{"compound": "Sc12In3Ga", "space_group": "P4/mmm", "method": "r2SCAN", "E_f [eV per atom]": -0.36}
{"compound": "RbBrF6", "space_group": "R-3m", "system": "+3% biaxial strain in the (10-10) plane, other dimensions held", "observed": "unstrained RbBrF6 (R-3): highest zone-centre phonon 564 cm⁻¹ (powder, Raman spectroscopy at room temperature)", "method": "PET-OMat-S (machine-learned potential)", "remark": "without LO-TO splitting", "highest optical phonon frequency at Γ [1/cm]": 532}
{"compound": "Na3Ba2CaP2As", "space_group": "Amm2", "method": "r2SCAN", "ε(0)": 19.3}
{"compound": "C8H22Al2F2N2O8P2", "space_group": "P-1", "method": "r2SCAN+rVV10", "F-projected mean phonon frequency [1/cm]": 287}
{"compound": "LiCrP2S7", "space_group": "C2", "method": "r2SCAN+rVV10", "E_f [eV per atom]": -0.60}
{"compound": "Al4CO4", "space_group": "Cmc21", "system": "vanadium dopant on an aluminum site, crystallographic site 4a located at 0, 0.4, 0.08", "method": "r2SCAN with HSE06 band edges", "trap level E_t − E_v (+1/+2) [eV]": 0.94, "trap depth E_c − E_t (+1/+2) [eV]": 4.25, "trap level E_t − E_v (0/+1) [eV]": 2.56, "trap depth E_c − E_t (0/+1) [eV]": 2.63, "trap level E_t − E_v (−1/0) [eV]": 5.07}
{"compound": "PuSb", "space_group": "P4/mmm", "observed": "PuSb (Fm-3m): formation enthalpy -150 kJ/mol (298 K)", "method": "r2SCAN+rVV10", "E_f [eV per atom]": -0.87}
{"compound": "Sr3Ta6Si4O26", "space_group": "P-62m", "system": "Ta vacancy, in the growth that favours it most", "method": "r2SCAN with HSE06 band edges", "remark": "further charges may be stable", "formation energy with the Fermi level at midgap [eV]": 6.94}
{"compound": "Hg3Tl6SeS2", "space_group": "C2/m", "method": "r2SCAN+rVV10", "σ_abs/V for a small spherical nanoparticle in water at λ = 400–700 nm [μm²/μm³]": 7.2, "σ_abs/V for a small spherical nanoparticle in water at λ = 700–1350 nm [μm²/μm³]": 1.9}
{"compound": "NaCrSe2", "space_group": "R-3m", "system": "at 600 K", "method": "r2SCAN", "cubic anharmonic force as a percentage of the harmonic force at classical thermal displacements": 26, "four-phonon percentage of the total scattering rate of heat-carrying phonons": 25, "100 × κ_C/(κ_P + κ_C)": 6}
{"compound": "ThSi2-type YSi2", "space_group": "I41/amd", "system": "isolated Ta impurity", "method": "r2SCAN", "remark": "it replaces Si", "heat of solution ΔH_sol at the solubility limit [eV]": 2.82, "solute relaxation volume [Å³ per solute atom]": 9.9, "vacancy–solute binding energy at the most strongly binding neighbor site [eV]": 0.90}
{"compound": "Cr3Si-type Mo3Si", "observed": "formation enthalpy -116.4 kJ/mol (cubic)", "method": "r2SCAN", "E_f [eV per atom]": -0.33}
{"compound": "Cd2HgZnTe4", "space_group": "P-4m2", "method": "PBEsol", "lattice constant a [Å]": 4.519, "lattice constant c [Å]": 12.80, "density [g/cm³]": 6.360, "average nearest-neighbor distance [Å]": 2.750}
{"compound": "CsCa2Cl5", "space_group": "Cmmm", "method": "r2SCAN+rVV10", "K_0 [GPa]": 28}
{"compound": "Sn(SeO3)2", "space_group": "Pa-3", "system": "arsenic dopant on a selenium site", "method": "r2SCAN+rVV10, against HSE06's band edges", "acceptor CTL w.r.t. VBM [eV]": 2.87, "trap depth of the deepest defect level, relative to the nearest band edge [eV]": 1.95}
{"compound": "InTaVO6", "space_group": "C2/c", "method": "r2SCAN+U shifted to the HSE06 gap", "calculated absorption onset energy minus bandgap [eV]": 0.01, "lowest photon energy with direct absorption coefficient α_dir ≥ 10 μm⁻¹ [eV]": 4.46, "linear absorption coefficient (direct transitions, 589 nm) [per μm]": 0.00, "ideal PCE at 0.5 μm absorber thickness (direct transitions only) [%]": 8.7}